Computed values

formula  space group  system  theory  remark  result  expt.
CoInAl2  Cmcm  -  MACE-MPA-0 (machine-learned potential)  doubtful: it relaxed to a cell whose proportions differ from the given one's by over 8%  formation energy per atom -0.20 eV/atom  -
AgTiS2  R-3m, #166  -  DFT (r2SCAN)  -  Ag 4d PDOS at EF (states/eV/Ag atom) 0.023; Ti 3d PDOS at EF (states/eV/Ti atom) 1.19; S 3p PDOS at EF (states/eV/S atom) 0.099  -
pyrochlore terbium stannate  -  -  DFT (r2SCAN)  -  crystallographic density Dx 7.84 g/cm^3; energy above the convex hull of competing phases -82 meV per atom  -
Bi2Se3  P21/m  -  r²SCAN + SOC  -  r2SCAN-calculated gap including spin-orbit effects 0.47 eV  Bi2Se3 (phase not stated): band gap 0.3 eV (bulk, approximate)
Y5Al4  P21/c  -  DFT (r2SCAN)  -  elastic tensor component C44 31.4 GPa; elastic tensor component C55 30.3 GPa; elastic tensor component C66 38.9 GPa; elastic tensor component C15 -3.9 GPa; elastic tensor component C25 -6.7 GPa; elastic tensor component C35 4.9 GPa  -
PdTeI  P42/mmc, #131  -  r²SCAN+rVV10  -  4d orbital population per Pd atom (occupied states) 9.1; EF-referenced center of mass of the occupied Pd 4d partial DOS -3.80 eV; 5s orbital population per Te atom (occupied states) 1.9; EF-referenced center of mass of the occupied Te 5s partial DOS -12.00 eV; 5p orbital population per Te atom (occupied states) 4.0; EF-referenced center of mass of the occupied Te 5p partial DOS -3.79 eV  -
CsCd2  Imma, #74  -  DFT (r2SCAN)  -  5p orbital population per Cs atom (occupied states) 6.0; EF-referenced center of mass of the occupied Cs 5p partial DOS -10.25 eV; 4d orbital population per Cd atom (occupied states) 10; EF-referenced center of mass of the occupied Cd 4d partial DOS -9.13 eV  -
Sc2ZrN3  Immm, #71  -1.5% uniaxial strain along [010]  DFT (r2SCAN)  -  DOS within ~0.2 eV of EF 0.184 states/eV per atom; strain energy 3.750 meV per atom; σ (uniaxial, tension positive) -7.137 GPa  -
monolayer MoxW1−xS2 (x = 0.5) stacked on monolayer tungsten ditelluride  -  -  r²SCAN+rVV10 with HSE06 band edges  -  CBM of Mo0.5W0.5S2 relative to WTe2 -0.365 eV  -
sodium lutetium sulfide  R-3m, #166  -3% biaxial strain in the (0001) plane  DFT (r2SCAN)  -  average volume per atom 20.7 Å³ per atom  unstrained NaLuS2 (R-3m): volume 21.69 Å³/atom (300 K, diffraction)
ScPtSb (110) with a HfIr3 (110) overlayer  -  -  r²SCAN+rVV10  -  minimum atom–atom distance between film and substrate 2.54 Å; interface dipole potential 0.516 eV  -
C16H24B2P2  P-1, #2  -  r²SCAN+rVV10  -  average volume per atom 9.3 Å³ per atom  volume 9.55 Å³/atom (99 K, diffraction)